Computed values

r2SCAN and r2SCAN+rVV10 run on Ba2Zn2Sb2O (P63/mmc) finished: highest polar longitudinal frequency = 517 cm-1
r2SCAN run on Co2PdPtGe2 (P4mm) finished: electrons per atom (filled shells, Co 3d) = 7.9, band centre from the Fermi level (filled shells, Co 3d) = -2.21 eV, electrons per atom (filled shells, Pd 4d) = 9.3, band centre from the Fermi level (filled shells, Pd 4d) = -3.58 eV, electrons per atom (filled shells, Pt 5d) = 9.0, band centre from the Fermi level (filled shells, Pt 5d) = -3.79 eV
r2SCAN run on SrCo2Al9 (P6/mmm), single molybdenum impurity atom (remark: it replaces Co) finished: heat of solution at saturation = 1.98 eV, change of volume = 13.7 Å³ per solute atom
r2SCAN+U run on Ni2SiO4 (Pnma) finished: largest spin moment within a sphere = 1.72 μB, best other order less best altermagnet = -0.9 meV per magnetic atom [lab value: ordered moment = 2.03 μB (for Ni, 2 K, neutron powder diffraction)]
Meep, on r2SCAN+rVV10 run on antifluorite silver telluride finished: wire grid's extinction ratio at 365 nm = 30.6 dB, wire grid's transmittance at 365 nm = 65 %
r2SCAN+rVV10 run on La2Tc2Br (P63/mmc) finished: quadrupole coupling size (Tc) = 11.1 MHz, highest NQR line (Tc) = 1.86 MHz, field gradient Vzz (Br) = 2.29 ×10²¹ V/m², field gradient's asymmetry (Br) = 0.00, quadrupole coupling size (Br) = 17.1 MHz, highest NQR line (Br) = 8.55 MHz
r2SCAN run on NiRh2Zn3 (P-3m1) finished: reflectance (450 nm) = 54 %, reflectance (550 nm) = 57 %, reflectance (633 nm) = 58 %, reflectance (650 nm) = 57 %
r2SCAN+rVV10 with HSE06 band edges run on Pt (100) (Fm-3m) contact on LaCuOSe (102) (P4/nmm) (remark: this method failed a lab check: a barrier's change between two metals on one substrate) finished: electron barrier = 1.92 eV, hole barrier = 0.700 eV
r2SCAN+rVV10 shifted to the HSE06 gap run on C8H16N2O3 (P-1) finished: onset of direct absorption at 1 per μm = 6.25 eV, calculated onset above band gap = 0.10 eV, onset of direct absorption at 10 per μm = 6.49 eV, direct absorption at 589 nm = 0.00 per μm, efficiency of an ideal solar cell 0.5 μm thick by direct absorption = 0.0 %
r2SCAN run on MnV2Se4 (C2/m) finished: rms displacement at 298 K (Se, a) = 0.082 Å, rms displacement at 298 K (Se, b) = 0.082 Å, rms displacement at 298 K (Se, c) = 0.080 Å
r2SCAN run on HfOSe (P213) finished: shear modulus = 61.2 GPa, Young's modulus = 160 GPa, Poisson ratio = 0.31, density = 9.28 g/cm³, hydrostatic bulk modulus = 141 GPa, universal anisotropy index = 0.03
r2SCAN+rVV10 run on Ba9La2S12 (C2/m) finished: volume = 32 Å³/atom
r2SCAN+rVV10 run on CsNa2TeCl (Cmcm) finished: hole mass (along a) = 0.53 m_e, hole mass (along c) = 2.7 m_e
r2SCAN run on Mn5Fe5C4 (P1) finished: magnetic moment = 1.8 μB/atom
r2SCAN+rVV10 run on amorphous 62.8HfO2–30.9TiO2–6.4Y2O3 (mol%) (remark: a learned potential made the glass; this method failed its lab check; its conductivities tend to be low) finished: Allen-Feldman thermal conductivity at 300 K = 0.871 W/(m K), thermal diffusivity at 300 K = 0.338 mm²/s
r2SCAN run on YRuAl (Pbcm) finished: nearest neighbours (Ru–Al) = 2.49 Å, nearest neighbours (Y–Ru) = 2.83 Å
r2SCAN run on TiRhAs (F-43m) finished: hole mass (harmonic mean over directions) = 0.543 m_e
HSE06 run on Sc2AlN3 (Immm), pressure: 2.5 GPa finished: volume = 10 Å³/atom
r2SCAN with HSE06 band edges run on spinel magnesium scandium selenide (Fd-3m), H interstitial defect finished: transition level above valence band (+1/-1) = 1.52 eV, transition level below conduction band (+1/-1) = 0.51 eV
EAM (force field) run on NiCu4Al2 (R-3m), under uniaxial strain of +2.4% in the [11-20] direction finished: energy relative to the unstrained cell = 0.959 meV/atom, uniaxial stress, positive in tension = 0.911 GPa
r2SCAN+U+rVV10 run on TiAtCl2 (Amm2) finished: energy above hull = 0.0 meV/atom, density = 4.31 g/cm³, formation energy with spin-orbit coupling = -1.398 eV/atom
r2SCAN run on Sc3P2Te (P63/mmc) finished: field gradient Vzz (P) = 0.57 ×10²¹ V/m², field gradient's asymmetry (P) = 0.00, field gradient Vzz (Te) = 4.94 ×10²¹ V/m², field gradient's asymmetry (Te) = 0.00
r2SCAN run on BaRu2C2 (Fddd) finished: field gradient Vzz (Ba) = -4.84 ×10²¹ V/m², field gradient's asymmetry (Ba) = 0.21, quadrupole coupling size (Ba) = 27.6 MHz, highest NQR line (Ba) = 13.9 MHz, field gradient Vzz (Ru) = 6.41 ×10²¹ V/m², field gradient's asymmetry (Ru) = 0.67
HSE06 + spin-orbit coupling run on Li2BaSi (Pmmn), electrons in the conduction band finished: Seebeck coefficient at 300 K (doping 1e+18 per cm³) = 21 μV/K, Seebeck coefficient at 300 K (doping 1e+19 per cm³) = 16 μV/K, Seebeck coefficient at 300 K (doping 1e+20 per cm³) = -39 μV/K, Seebeck coefficient at 300 K (doping 1e+21 per cm³) = -18 μV/K